First-principles data

RPBE against the same mixture predicts that CdPt4La (space group F-43m) (compare: mixture) has an energy above the competing-phase mixture (RPBE) of -76 meV/atom.
PBE gives wurtzite BP a theoretical minimum direct energy gap of 2.748 eV. In the lab, BP (F-43m) shows a smallest direct gap of 4.25 eV (film, photo- and electroreflectance).
derived from perturbation theory for the dielectric response (r2SCAN) gives LuOI (space group P4/nmm) a n_γ − n_β of 0.000.
PBEsol gives Heusler SnPd2Lu an electronic DOS in a window of about ±0.2 eV centered on the Fermi energy of 0.443 states/eV per atom, a Fermi-surface average of v_F of 5.783 10⁵ m/s, a polycrystalline shear modulus in the Voigt-Reuss-Hill approximation of 31.85 GPa, a Hill Young's modulus E_H of 88.49 GPa, an elastic constant C11 of 155.5 GPa and an elastic constant C12 of 121.5 GPa.
r2SCAN predicts that Ni3S2 (space group P21/m) has a ΔH_f of -0.28 eV per atom. In experiments on Ni3S2 (R32), the formation enthalpy is -51.6 kcal/mol (298 K).
r2SCAN predicts that Li2H (space group R-3m) has a crystal density of 0.70 g/cc, a formation energy ΔE_cp relative to the most competing phases of 37 meV/atom, a cohesive energy (E_coh) of 2.10 eV per atom and a DOS at E_F of 0.15 per eV per atom.
optB86b-vdW gives In2Tl3F7 (space group P1) a crystal density of 6.86 g/cc and a formation energy ΔE_cp relative to the most competing phases of 36 meV/atom.
PBE gives BeW2B (space group Amm2) a mean atomic volume of 10.9 Å³/atom.
r2SCAN predicts that BeZnK4O4 (space group I222) has a ΔH_f of -1.70 eV per atom.
PBE predicts that the (110) face of B2 CoHf (slab thickness = 6.7 Å) has an electronic DOS in a window of about ±0.2 eV centered on the Fermi energy of 0.698 states/eV per atom and a spin polarization around the Fermi energy of -4.02 %.
r2SCAN+U predicts that VCrMgO4 (space group P4122) has a crystal density of 4.31 g/cc and a formation energy ΔE_cp relative to the most competing phases of 3 meV/atom.
PET-MAD-S 1.6+D3(BJ) (machine-learned potential) gives a sheet of 2H-PbI2 (space group P-3m1) (1 layer) a cleaving energy of 0.18 J/m².
PBE predicts that Mn5ReH3 (space group P31m) has a B_0 of 201 GPa.
MACE-MPA-0 (machine-learned potential) gives Rb (space group Im-3m) (+2.4% biaxial strain in the (111) plane, other dimensions held) an E(ε) − E(0) of 5.121 meV/atom and a mean in-plane stress σ_∥ (positive = tensile) of 0.375 GPa.
PBEsol gives PtGe (space group P63/mmc) a mean atomic volume of 16.9 Å³/atom. When PtGe (Pnma) is measured, the volume is 16.08 Å³/atom (diffraction).
r2SCAN gives Tl2Ca (space group P63/mmc) (wavelength: 633, thickness: 10) a lowest principal plasma energy of 2.72 eV, a power reflection coefficient at 633 nm of 68 %, a −ε_1/ε_2 at 633 nm of 0.25, a CIE 1976 lightness (L*) of 86, an a* (+ red, − green) of 0.00 and a CIE b* of 1.
HSE06 predicts that NbCrOF5 (space group P1) has a theoretical energy gap of 1.69 eV.
r2SCAN gives Ba3Ir7Zn4In4 (space group Cmmm) a ΔH_f of -0.26 eV per atom.
r2SCAN gives Pd3Te2 (space group Cmcm) a crystal density of 9.62 g/cc, a cohesive energy (E_coh) of 3.70 eV per atom and a DOS at E_F of 0.53 per eV per atom. Experiment gives it a density of 9.87 g/cm³ (Rh3Te2 type, X-ray density, X-ray diffraction).
r2SCAN predicts that ordered MnNiAs0.5P0.5 (space group P-4m2) has a highest magnetic moment on any atom of 3.74 Bohr magnetons, a magnetization of 1.11 T, a magnitude of the spin polarization at the Fermi level of 98 % and an energy by which FM order is favored over the best competing order of 194 meV per magnetic atom.
r2SCAN predicts that UNpAlB6 (space group Pbam) has a ΔH_f of -0.49 eV per atom.
r2SCAN+rVV10 gives Cu3KS2 (space group P-3m1) a mean atomic volume of 22.3 Å³/atom. Experimentally, Cu3KS2 (C2/m) has a volume of 18.23 Å³/atom (diffraction).
DD-r2SCANH with spin-orbit coupling gives Ta2CdBa3O9 (space group P-3m1) a DD-r²SCANH E_g(min. direct) − E_g(fundamental) of 0.14 eV.
derived from a calculation of masses (PBEsol's bands fitted to HSE06's, with spin-orbit coupling) predicts that AlInTe3 (space group Cc) has a HSE06-calculated limited DOS effective mass of electrons of 0.51 m_0.
r2SCAN+rVV10 gives Y2Tl5O2 (space group I4/mmm) a maximum directional plasma frequency ω_p,max of 6.02 eV and a ħω_p,max − ħω_p,min of 4.05 eV.
a fit to the RPA's screening (on r2SCAN's bands) gives TlNa3Cl4 (space group Pm-3m) a range-separation parameter of the model dielectric function of 1.16 Å⁻¹.
WC+SOC predicts that φ-In2Ag (space group I4/mcm) (at a pressure of 1 GPa) has an electronic DOS in a window of about ±0.2 eV centered on the Fermi energy of 0.385 states/eV per atom.
PET-OMAD, anharmonic (SCPH) (on a structure that the potential relaxed and DFT didn't) gives ordered Na2.5Li0.5Bi (space group Pmm2) (temperature: 300) a lowest static mode wavenumber in the superlattice at 300 K from SCPH using a machine-learned force field of -42 cm^-1, a lowest static phonon frequency among unit-cell-doubling modes at 300 K from SCPH using a machine-learning interatomic potential of -42 cm^-1, a static frequency of the lowest-lying zone-centre optic mode, provided it is polar, at 300 K by SCPH with a machine-learning interatomic potential of 48 cm^-1 and a σ^A(300 K) from SCPH using an ML potential of 0.45.
r2SCAN predicts that Cd2Pd2Ba (space group I4/mmm) has a total magnetic moment per atom of 0.00 μB per atom.
r2SCAN gives AlF3 (space group Im-3) an elastic shear modulus of 70.5 GPa and an E of 147 GPa.
PBEsol gives ordered BaTe0.25S0.75 (space group Pm-3m) a polycrystalline shear modulus in the Voigt-Reuss-Hill approximation of 23.30 GPa, a Hill Young's modulus E_H of 58.83 GPa, a highest Gamma-point phonon wavenumber of the calculated cell of 153.0 cm^-1, an alloy formation enthalpy from the Fm-3m parent compounds BaS and BaTe of 74.66 meV/atom, an isotropic Poisson ratio (VRH) of 0.262 and an isotropic aggregate V_P of 3.946 km/s.
PBEsol gives BeHg3Zn2S6 (space group Cm) a m_h* (harmonic average over directions) of 0.249 m_0.